TASK gives defect chalcopyrite CdGa2S4 (at 3 GPa) an electron effective mass m* of 0.31 m0. In experiments on CdGa2S4 (I-4) at ambient pressure, the electron mass is 0.21 m_e (single crystal, along c, 10 K, analysis of measured exciton spectra).

r²SCAN+D4 gives BiBr3 [P21/c] an electron effective mass m* of 0.70 m0.